Formula	Space group	Case	Functional	Result
K3Bi2V3O12	C2/c, #15	-	r2SCAN	mean Bader charge (K) 0.88 e; mean Bader charge (Bi) 2.07 e; mean Bader charge (V) 2.25 e; mean Bader charge (O) -1.12 e
FrCuPaSe3	Cmcm, #63	-	r²SCAN+rVV10	energy above hull 0.0 meV/atom; density 6.93 g/cm³; formation energy with spin-orbit coupling -1.361 eV/atom
Cs3Ca2CuCl9	C2/m	-	r²SCAN+rVV10	electron mass (at 6° from a) 5.8 m_e; electron mass (along b) 6.5 m_e; electron mass (at 6° from the normal to the ab plane) 22 m_e
Ba2ScPd3As4	P-4m2, #115	-	r2SCAN	shear modulus 36.2 GPa; Young's modulus 93.3 GPa; Poisson ratio 0.29; density 7.06 g/cm³; hydrostatic bulk modulus 73.1 GPa; universal anisotropy index 0.33
Nb5Fe3	Im-3m, #229	-	PBEsol	bulk modulus 210 GPa
Ca2LaPt3	Cmmm, #65	-	r2SCAN	volume 22.1 Å³ per atom
MgBeO2	Pna21, #33	(010) surface plane, O-terminated, with MgBe beneath, from the bulk band edges	r2SCAN	surface electron affinity 0.79 eV
monoclinic NbTe2	C2/m	-	r²SCAN+D4	exfoliation energy 23.72 meV/Å²
BaGa2Sn3	P6/mmm, #191	-	r2SCAN	states at Fermi level with spin-orbit coupling 0.42 per eV per atom
K2ZnSiSe4	Fddd, #70	at 300 K	r²SCAN+rVV10	frequency below which heat is carried (50%) 37 cm-1; frequency below which heat is carried (90%) 144 cm-1
AlVO4	P-1, #2	at 300 K	r2SCAN	lattice thermal conductivity (a) 8.6 W/(m K); lattice thermal conductivity (b) 8.2 W/(m K); lattice thermal conductivity (c) 7.2 W/(m K)
TiMnCu4Al2	P4/mmm	-	r2SCAN	states at the Fermi level per eV per atom of its element (Ti 3d) 1.34; states at the Fermi level per eV per atom of its element (Mn 3d) 0.34; states at the Fermi level per eV per atom of its element (Cu 3d) 0.091; states at the Fermi level per eV per atom of its element (Al 3p) 0.21
ZnPo	F-43m	-	r²SCAN+rVV10	rms displacement along one axis at 298 K (Zn) 0.140 Å; rms displacement along one axis at 298 K (Po) 0.117 Å
NaSrLaW3O12	I-4, #82	ion: Mn2+	a hybrid's calculation of manganese's light (HSE06 ΔSCF on r²SCAN+U's structure, scaled to measurement)	energy of Mn²⁺'s emission 2.29 eV
Mg3Ni4Sn2	P-3m1	-	r2SCAN	mean Bader basin volume (Mg) 5.6 Å³; mean Bader basin volume (Ni) 18.1 Å³; mean Bader basin volume (Sn) 22.2 Å³
FePt8Al2	C2/m, #12	-	r2SCAN	sizes of spin moments (with spin-orbit coupling, Fe) 3.44 μB; net spin moment (with spin-orbit coupling) 3.96 μB per formula unit